Simulation summary

compound  space group  case  method  calculated energy band gap [eV]  experimental value
KTP-type RbTiPO5  -  at 2.5 GPa  HSE  4.9  RbTiPO5 (Pna21) at ambient pressure: optical gap = 3.35 eV (along b, polarized transmission)
strontium hafnium oxide (SrHfO3)  Cmcm, orthorhombic  +3% biaxial strain in the (010) plane  DD-r2SCANH  6.4  unstrained SrHfO3 (cubic perovskite, Pm-3m): band gap = 6.1 eV
RbLiPbF6  P312, trigonal  on the lattice of RbLiGeF6  GGA-PBEsol  3.8  -
SrIn2P2  P6_3/mmc, hexagonal  -  G0W0 with spin-orbit coupling  1.1  -
TlSc(BO3)2  R-3, rhombohedral  -  HSE  4.0  -
Sb2Ga2Se3Te3  P2/m  +1.8% shear strain between [010] and [100]  TASK  0.0  -
Ti3SiC  Pnma  -  r²SCAN  0.0  -
TaO2I  Cmcm, orthorhombic  -  HSE  1.5  -
Pd3PtAu6  P2_1/m, monoclinic  -  r²SCAN  0.0  -
NaBaTeF  P4/nmm  -  QSGW  4.7  -
CdHg2SeTe2  P3m1, trigonal  -  PBE0  0.7  -
HfZrTi2Se8  -  sheet, +0.5% uniaxial strain in its plane, at right angles to a shortest lattice vector  N12-SX  0.6  -
SrCaF4  R-3m, rhombohedral  -  GW (G0W0 from r2SCAN)  11.1  -
iridium(IV) oxide (IrO2)  P4_2/mnm, tetragonal  -  SCAN+rVV10  0.0  band gap = 0 eV (rutile, metallic, no gap)
CuAs2F8  C2/m, monoclinic  -  HSE  4.3  -
V6CoSe2  P-62m, hexagonal  on the lattice of Ti6CoSe2  GGA-PBEsol  0.0  -